Q: What does r²SCAN+U give for Mn3SnO8 in P2?
A: The electric field gradient Vzz at Sn is -5.40 ×10²¹ V/m² and the electric field gradient asymmetry η at the tin nucleus is 0.71.

Q: What does MACE-MPA-0 (machine-learned potential) give for Ba2ZnGe in Amm2?
A: The lowest ω_opt(Γ) (< 0 if imaginary) is 53.98 1/cm.

Task: estimate the r2SCAN meta-GGA result for TiCoIn in Cmcm.
Answer: mean Bader atomic volume of titanium 11.1 Å^3, mean Bader atomic volume of cobalt 16.0 Å^3 and mean Bader atomic volume of indium 23.6 Å^3

Task: estimate the r²SCAN + SOC result for hexagonal La(OH)3.
Answer: energy separation of the spin-split valence bands 0.00 meV, α (VB spin splitting) 0.00 eV Å, spin splitting ΔCB 0.00 meV and conduction-band spin-splitting coefficient α 0.00 eV Å

Task: estimate the HSE06 hybrid DFT result for Ba2ZrSTe2Se in Immm.
Answer: calculated bandgap 0.66 eV

Task: estimate the r²SCAN+rVV10 result for Sc2S3 in P21/m.
Answer: calculated minimum direct energy gap 1.24 eV
As measured, Sc2S3 (Fddd) has an optical gap of 2.53 eV (at an unstated temperature, by diffuse reflectance, on a powder).

Task: estimate the HSE06 hybrid DFT result for Tl3Pu2ZrTe6 in C2/m.
Answer: calculated bandgap 0.49 eV

Q: What does HSE06 hybrid DFT give for Bi incorporated on the S sublattice (BiS) in stannite Ag2CdSnS4 (1 in 16)?
A: The calculated energy gap between occupied and unoccupied states is 0.000 eV.

Task: estimate the PET-OMat-S (machine-learned potential) result for MgYCu2Si2 in P-3m1.
Answer: lowest ω_opt(Γ) (< 0 if imaginary) 90.97 1/cm

Q: What does RPA@r²SCAN give for Sr2SCl2 in P-3m1?
A: The ΔEf is -2.68 eV atom⁻¹.

Task: estimate the r2SCAN meta-GGA result for Ca2Ir2InSn3 in Cm.
Answer: lightness (L*) 73, CIELAB a* -1, CIELAB b* (+ yellow, − blue) 2 and chroma in the CIE L*a*b* colour space 2

Q: What does r²SCAN with HSE06 band edges give for YZn3 on top of GaP(001) (remark: this method failed its lab check)?
A: The n-type barrier height is 0.59 eV and the p-type barrier height is 1.64 eV.

Q: What does PET-OMat-S (machine-learned potential) give for LiSc4Co2 in R-3m?
A: The ΔEf is -0.15 eV atom⁻¹.

Task: estimate the r²SCAN+rVV10, with independent particles result for Pr3CuN3 in P4/mmm.
Answer: imaginary part of the film's refractive index at 193 nm 1.50 and 193 nm refractive index (RI) of the film 2.28

Task: estimate the r²SCAN+rVV10 with HSE06 band edges result for LiCl(100) covered by β-MoTe2(001) (remark: this method failed a lab check: a barrier's change between two metals on one substrate).
Answer: n-type barrier height 4.74 eV and p-type barrier height 3.15 eV

Q: What does r²SCAN+rVV10 give for amorphous Al42Y33Hf25 oxide (remark: a learned potential made the glass; this method failed its lab check; its conductivities tend to be low)?
A: The Allen-Feldman thermal conductivity at 300 K is 0.886 W m⁻¹ K⁻¹ and the thermal diffusivity a (T = 300 K) is 0.363 mm²/s.

Task: estimate the r²SCAN+U result for FePuF6 in P-1.
Answer: modulus of the Fe atomic spin moment with SO coupling 4.04 μB, modulus of the Pu atomic spin moment with SO coupling 4.18 μB and total spin moment (SOC included) 0.14 μB per formula unit

Task: estimate the HSE06 hybrid DFT result for MgAs2O6 in P-421m.
Answer: calculated lowest direct band-gap energy E_dir 1.948 eV

Task: estimate the DFT (PBEsol) result for RuIr7 in Fm-3m.
Answer: Hill-averaged Poisson ratio 0.234, polycrystalline P-wave velocity 5.765 km s⁻¹, shear sound speed (polycrystalline) 3.396 km s⁻¹ and Debye temperature from elastic constants 465.5 K

Q: What does HSE06 hybrid DFT give for lithium niobite (LiNbO2)?
A: The calculated bandgap is 2.40 eV.

Q: What does DFT-LDA give for Sn3S3Se2Te in P3m1 (remark: doubtful: it includes the strain energy of another functional's geometry)?
A: The ΔEf is -0.34 eV atom⁻¹.

Task: estimate the HSE06 hybrid DFT result for NaCuNpTe3 in Cmcm.
Answer: calculated bandgap 1.13 eV

Q: What does r²SCAN+U give for CuNi9O10 in P-1 (at 300 K)?
A: The a-axis phonon thermal conductivity κph is 13 W m⁻¹ K⁻¹, the b-axis lattice thermal conductivity is 13 W m⁻¹ K⁻¹ and the lattice thermal conductivity along the c axis is 11 W m⁻¹ K⁻¹.

Q: What does HSE06 hybrid DFT give for Co2MnSe6 in C2/m?
A: The calculated bandgap is 0.00 eV.